First-principles data

Q: What does sX-LDA give for AsAu$_2$InS$_4$ [P1, No. 1]?
A: The theoretical band gap is 1.52 eV.

Q: What does r2SCAN give for vanadium oxyhydroxide [Pna2$_1$, No. 33]?
A: The theoretical band gap is 0.00 eV.

Task: estimate the HSE06 result for PbC4O4 [I41/amd].
Answer: theoretical band gap 4.37 eV

Q: What does SCAN give for tetragonal beta-bismuth oxide (-1% biaxial strain in the (001) plane)?
A: The theoretical band gap is 1.80 eV.
When unstrained Bi2O3 (β, tetragonal, P-421c) is measured, the band gap is 2.58 eV.

Task: estimate the PBEsol result for Ga3BP4 [P-4m2].
Answer: theoretical band gap 0.51 eV

Task: estimate the r2SCAN result for CoGa$_4$Ni$_3$Y$_2$ [P$\bar{4}$m2, No. 115].
Answer: theoretical band gap 0.00 eV

Q: What does r2SCAN+U give for Sr2AgCu2V3O12 [C2/c]?
A: The theoretical band gap is 1.13 eV.

Task: estimate the HSE06 result for Cr$_4$CuGaS$_8$ [F$\bar{4}$3m, No. 216].
Answer: theoretical band gap 1.63 eV

Task: estimate the PBEsol+DMFT result for Fe4CoSn2 [R-3m] (at 3 GPa).
Answer: theoretical band gap 0.00 eV

Q: What does HSE06 give for Cl$_8$H$_2$SbTl [P$\bar{1}$, No. 2]?
A: The theoretical band gap is 3.18 eV.

Task: estimate the HSE06 result for KNa2Au3SbAs [R3m].
Answer: theoretical band gap 0.61 eV

Task: estimate the DD-RSH-CAM result for Sn2PtSe6 [P-31m] (+1.5% biaxial strain in the (0001) plane).
Answer: theoretical band gap 1.34 eV

Task: estimate the optB86b-vdW result for Ag$_3$AuSe$_2$ [R32, No. 155] (+2% uniaxial strain along [11-20], other dimensions held).
Answer: theoretical band gap 0.00 eV
In experiments on unstrained Ag3AuSe2 (I4132), the band gap is 0.9 eV (powder, diffuse reflectance).

Q: What does r2SCAN give for SrCd3Al2 [P6/mmm] (on the lattice of SrAg3Al2)?
A: The theoretical band gap is 0.00 eV.

Task: estimate the HSE06 result for NaSmO2 [R-3m] (remark: 4f levels left out).
Answer: theoretical band gap 5.67 eV

Q: What does HSE06+D3 give for C$_7$H$_5$Sb [Pc, No. 7]?
A: The theoretical band gap is 2.17 eV.